Calculated properties

SrMg2N2 (P-3m1) / HSEsol / calculated lowest direct bandgap: 3.03 eV / volumetric mass density: 3.91 g/cm^3 / energy relative to the most stable decomposition products: -34 meV/atom
ScAlO3 (R3c) / PBEsol / calculated lowest direct bandgap: 4.86 eV
AcFeO3 (Pnma) / PBE+U / calculated lowest direct bandgap: 2.17 eV
tetragonal TaO(PO4) / HSE06 / calculated lowest direct bandgap: 5.98 eV
TlInS2 (I-4m2) / HSEsol / calculated lowest direct bandgap: 2.40 eV / volumetric mass density: 6.29 g/cm^3 [expt.: TlInS2 (monoclinic layered, C2/c): smallest direct gap 2.28 eV (300 K, optical measurements)]
NaAcTe2 (R-3m) / HSE06 / calculated lowest direct bandgap: 2.92 eV
MgZnO2 (R-3m) / HSE06 / calculated lowest direct bandgap: 4.84 eV [expt.: MgZnO2 (alloy, P63mc): band gap 4.5 eV (film)]
Cs2AuTaS4 (Fddd) / HSEsol / calculated lowest direct bandgap: 3.35 eV / calculated E_gap with SO coupling: 3.07 eV / volumetric mass density: 5.06 g/cm^3 / energy relative to the most stable decomposition products: -4 meV/atom
KNaO (P4/nmm) / r²SCANh / calculated lowest direct bandgap: 3.95 eV / volumetric mass density: 2.69 g/cm^3 / energy relative to the most stable decomposition products: 1 meV/atom
CaFeSiN3 (Cc) / r2SCAN / calculated lowest direct bandgap: 1.64 eV
KAcSiTe4 (P21) / HSE06 / calculated lowest direct bandgap: 2.08 eV
KCaRhH6 (F-43m) / HSE06 / calculated lowest direct bandgap: 4.46 eV